DFT results

crystal, symmetry, case, method, remark, result, observed
Cr₂IrRh, #47, -, r²SCAN+SOC, -, magnetocrystalline anisotropy constant 5.01 MJ/m³; anisotropy energy E_ani 0.85 meV per magnetic atom, -
HfY on amorphous ZrO2, -, -, r2SCAN meta-GGA, a learned potential made the glass, vacuum work function of the separated metal slab 3.16 eV; unrelaxed W_sep 4.39 J/m2, -
BaCdPSbYb, #36, -, r²SCAN+rVV10, -, enthalpy of formation -1.08 eV atom⁻¹, -
Ag₂Ga₃Zn₂, #12, -, r2SCAN meta-GGA, -, imaginary part of the interband dielectric function at 0.5 eV 94; imaginary part of the interband dielectric function at 0.75 eV 77; imaginary part of the interband dielectric function at 1 eV 61; imaginary part of the interband dielectric function at 1.25 eV 51; imaginary part of the interband dielectric function at 1.5 eV 42; imaginary part of the interband dielectric function at 2 eV 23, -
ordered Mg₀.₂₅Cd₀.₇₅, #221, -, r2SCAN meta-GGA, -, V/N 21.1 Å^3/atom, Mg0.25Cd0.75 (P63/mmc): volume 21.22 Å³/atom (diffraction)
CaPb₂Te₃, #164, -, PET-OMAD-S (machine-learned potential), without LO-TO splitting, highest optical phonon frequency at Γ 176 cm^-1, -
BaF₆Fe, #166, -, r²SCAN+U, -, Re ε_r at 633 nm wavelength 3.1; ε″(633 nm) 0.87, -
CdIr₉Mg₂, #44, -, HSE06 hybrid DFT, -, enthalpy of formation -0.15 eV atom⁻¹, -
Ba₅F₂N₄Zr, #38, -, r2SCAN meta-GGA, -, enthalpy of formation -1.79 eV atom⁻¹, -
CsCuO, Cmcm, holes, HSE06+SOC, -, maximum PF/τ at 300 K 17 ×10¹⁰ W/(m K² s); maximum PF/τ at 600 K 42 ×10¹⁰ W/(m K² s); maximum PF/τ at 900 K 60 ×10¹⁰ W/(m K² s), -
ScIr2Ga, Fm-3m, -, PET-OMat-S (machine-learned potential), without LO-TO splitting, highest optical phonon frequency at Γ 275 cm^-1, -
LuMoO₄, #15, -, HSE06 hybrid DFT, -, largest local magnetic moment (spin contribution) 0.821 Bohr magnetons, -
I4/mcm RbN3(100) on P63mc CdSe(10-10), -, -, r²SCAN+rVV10, -, work of separation 0.307 J/m2; minimum atom–atom distance between film and substrate 2.38 Å; interface dipole barrier -1.17 eV, -
GaGe₄Os₂Re, #34, -, HSE06 hybrid DFT, -, calculated lowest direct bandgap 1.39 eV, -
I₂O₈U, #14, -, r2SCAN meta-GGA, -, ε_s 13.5, -
non-crystalline Al₂₁.₉Lu₁₂.₉Ti₄.₃O₆₀.₉, -, -, r²SCAN+rVV10, a learned potential made the glass, electronic dielectric constant 3.44; total static dielectric constant 12.3, -